{"compound": "full-Heusler Co2TiSi", "method": "r²SCAN", "Raman shift of the strongest line [cm-1]": 242}
{"compound": "GaAl3O6", "space_group": "R-3", "system": "Cl on O's site, site 18f at 0.0 0.31 0.13", "method": "r2SCAN with HSE06 band edges", "0–0 transition energy for hole capture starting from charge state 0 [eV]": 5.84, "Franck–Condon relaxation energy on hole trapping by the 0 charge state [eV]": 1.80, "mean phonon energy Eph for capture of a hole by the 0 charge state [meV]": 70, "S (Huang–Rhys, lower bound) for h⁺ capture at q = 0": 25.9, "classical barrier for nonradiative hole capture in charge state 0 [eV]": 2.26, "photoluminescence peak energy for radiative recombination of a valence-band hole with the defect in charge state 0 [eV]": 4.04}
{"compound": "CoIrGe", "space_group": "Pnma", "method": "r²SCAN", "net spin moment [μB/atom]": 0.51}
{"compound": "La2Fe3Si5", "space_group": "Ibam", "method": "r²SCAN", "net spin moment [μB/atom]": 0.00}
{"compound": "BaS2", "space_group": "Cmce", "measured": "BaS2 (C2/c): volume 29.04 Å³/atom (diffraction)", "method": "rev-vdW-DF2", "average volume per atom [Å^3/atom]": 29.5}
{"compound": "MgSn2F6", "space_group": "P21/c", "system": "electrons", "method": "r2SCAN+SOC", "Seebeck coefficient (1e+18 cm⁻³ doping, 900 K) [μV/K]": -715, "Seebeck coefficient (1e+19 cm⁻³ doping, 900 K) [μV/K]": -517, "Seebeck coefficient (1e+20 cm⁻³ doping, 900 K) [μV/K]": -321, "Seebeck coefficient (1e+21 cm⁻³ doping, 900 K) [μV/K]": -138}
{"compound": "K2BaNp2S7", "space_group": "I4/mmm", "method": "r2SCAN+rVV10 shifted to the HSE06 gap", "index of refraction at 589 nm for light polarized perpendicular to the c-axis": 2.32, "n (E ∥ c, λ = 589 nm)": 3.00}
{"compound": "TiSnO3", "space_group": "P2_1/m", "system": "In_Sn", "method": "r2SCAN+rVV10 with HSE06 band edges", "E_ZPL (electron capture, initial charge 0) [eV]": 1.83, "relaxation energy E_rel (electron capture, initial charge 0) [eV]": 0.86, "average phonon energy for electron capture in charge state 0 [meV]": 43, "lower bound to the Huang-Rhys S factor for electron capture at a centre in charge state 0": 19.9, "configuration-coordinate crossing-point barrier for electron capture by the 0 charge state [eV]": 0.27, "peak photon energy emitted if electron capture by the 0 charge state is radiative [eV]": 0.97}
{"compound": "α-PtO2", "space_group": "P6_3mc", "system": "C_O, site 2b at 1/3 2/3 0.39, in equilibrium with the phases into which the crystal would decompose", "method": "r2SCAN+rVV10 with HSE06 band edges", "remark": "further charges may be stable", "charge-state 0 formation energy (EF at the VB maximum) [eV]": 5.83, "charge-state -1 formation energy (EF at the VB maximum) [eV]": 8.04}
{"compound": "Zn5STe4", "space_group": "R3m", "method": "rev-vdW-DF2", "computed band gap Eg [eV]": 0.42}
{"compound": "BaSr2Ca3Mg6", "space_group": "C2/m", "method": "r²SCAN", "average volume per atom [Å^3/atom]": 34.9}
{"compound": "BeHg7SSe7", "space_group": "P3m1", "method": "B3PW91", "computed Eg^dir [eV]": 0.367}
{"compound": "CrAsSe", "space_group": "Pca2_1", "method": "r²SCAN", "11 component of the elastic stiffness tensor in Voigt notation [GPa]": 188, "12 component of the elastic stiffness tensor in Voigt notation [GPa]": 40.4, "13 component of the elastic stiffness tensor in Voigt notation [GPa]": 41.0, "22 component of the elastic stiffness tensor in Voigt notation [GPa]": 189, "23 component of the elastic stiffness tensor in Voigt notation [GPa]": 39.8, "33 component of the elastic stiffness tensor in Voigt notation [GPa]": 188}
{"compound": "1L-Mo0.75W0.25S2/1L-HfSSe", "method": "HSE06 with r2SCAN's spin-orbit shift", "computed energy gap of HfSSe [eV]": 1.411, "computed energy gap of Mo0.75W0.25S2 [eV]": 2.064}
{"compound": "SrRuO3", "space_group": "Cmcm", "method": "r²SCAN", "avg. spin mag. moment per Ru (own + induced) [μ_B]": 1.73}
{"compound": "MgYCu2", "space_group": "Fm-3m", "method": "r²SCAN", "computed band gap Eg [eV]": 0.00}
{"compound": "Ra2PdV2O8", "space_group": "C2/m", "method": "r²SCAN", "ρ_calc [g/cm3]": 5.42, "decomposition energy (negative if stable) [meV/atom]": 31, "atomization energy per atom [eV atom⁻¹]": 5.59}
{"compound": "Li3Pu3TaS8", "space_group": "R-3m", "method": "r²SCAN", "N_6d(EF) of Pu in states/(eV·Pu atom)": 0.21, "N_5f(EF) of Pu in states/(eV·Pu atom)": 1.54, "N_5d(EF) of Ta in states/(eV·Ta atom)": 1.16, "N_3p(EF) of S in states/(eV·S atom)": 0.058}
{"compound": "CoCu2Ni2", "space_group": "I4mm", "method": "HSE", "net spin moment [μB/atom]": 0.63}
{"compound": "Sr3Mg2Zn4", "space_group": "C2/m", "method": "r²SCAN", "real dielectric function ε1(633 nm)": -12, "Im(ε) at 633 nm": 13}
{"compound": "Ba2BiAlS5", "space_group": "Cmc21", "method": "r2SCAN+rVV10 and r2SCAN", "remark": "signs depend on the cell's orientation", "piezoelectric strain coefficient d15 [pC/N]": 8.8, "piezoelectric strain coefficient d24 [pC/N]": -3.1, "piezoelectric strain coefficient d31 [pC/N]": 0.6, "piezoelectric strain coefficient d32 [pC/N]": 6.1, "piezoelectric strain coefficient d33 [pC/N]": -4.6}
{"compound": "Zn4PSeSCl", "space_group": "Pc", "system": "(110) surface plane", "method": "r²SCAN", "surface energy [J m-2]": 0.31}
{"compound": "K3AuC4N4", "space_group": "R3c", "method": "AM05", "remark": "doubtful", "orientationally averaged effective hole mass (harmonic average) [m0]": 8.236}
{"compound": "a-(ZnO)0.468(SnO2)0.363(Al2O3)0.111(Ga2O3)0.058", "method": "r2SCAN+rVV10", "remark": "a learned potential made the glass", "harmonic specific heat at 500 K [J/g·K]": 0.553, "harmonic specific heat at 600 K [J/g·K]": 0.572}
{"compound": "Ta3Ni4", "space_group": "I4/mmm", "method": "GGA-PBEsol", "formation energy from the elements [eV atom⁻¹]": -0.29}
{"compound": "Ac3CoO6", "space_group": "Cmc2_1", "method": "HSE", "computed Eg (direct) [eV]": 3.24, "computed band gap with SOC [eV]": 3.19}
{"compound": "FrLiCdPo2", "space_group": "I-4m2", "method": "r2SCAN+rVV10 shifted to the HSE06 gap", "computed absorption edge offset above Eg [eV]": 0.07, "photon energy at which the direct absorption coefficient reaches 10 μm⁻¹ [eV]": 2.54, "589 nm absorption coefficient due to k-conserving transitions [per μm]": 5.4, "ideal PCE at 0.5 μm absorber thickness (direct transitions only) [%]": 30.9}
{"compound": "BiAlTe3", "space_group": "P2_1/m", "method": "r2SCAN+SOC", "spin-orbit-induced spin splitting in the valence band [meV]": 0.00, "k-linear spin-splitting coefficient of the valence band [eV Å]": 0.00, "CB spin splitting [meV]": 0.00, "k-linear conduction-band spin-splitting coefficient [eV Å]": 0.00}
{"compound": "TiIr2Ga", "space_group": "I4/mmm", "system": "-2% uniaxial strain along [001]", "method": "HSE", "average volume per atom [Å^3/atom]": 14.1}
{"compound": "ZnBeTe2", "space_group": "Pmn21", "system": "(010) surface, ending in ZnTe over BeTe, from the bulk band edges", "method": "HSE", "VBM depth below vacuum [eV]": 5.49}
{"compound": "MgTi3O6", "space_group": "R-3", "method": "r2SCAN+U", "shear modulus [GPa]": 89.7, "modulus of elasticity [GPa]": 225, "Poisson coefficient": 0.26, "ρ_calc [g/cm3]": 4.03, "bulk modulus under hydrostatic loading [GPa]": 153, "elastic anisotropy (universal index)": 0.26}
{"compound": "MnCo4Ga3", "space_group": "Pmmm", "method": "GGA-PBEsol", "average volume per atom [Å^3/atom]": 11.5}